First-principles data

| Compound | Symmetry | Case | Method | Remark | Result | observed |
|---|---|---|---|---|---|---|
| alpha-boron | - | biaxially strained by +0.8% in the (11-20) plane | DFT-PBEsol | - | volume 7 Å³ per atom | unstrained B (R-3m): volume 7.32 Å³/atom (diffraction) |
| tetragonal RhPt6Au | P4/mmm | - | r2SCAN+SOC | - | magnetic anisotropy field 37 T; magnetic hardness parameter 7.69; bound on the energy product 20 kJ/m³; spin magnetisation 0.31 T | - |
| orthorhombic Ti3AlN | Cmcm | (001) face, terminated by TiAl over Ti | DFT-r2SCAN | - | work function 4.1 eV | - |
| C14H6K2O18Tb2 | P-1 | (001) surface, ending in K over O, from the bulk band edges | r2SCAN+rVV10 | 4f levels left out | surface ionization energy 6.9 eV | - |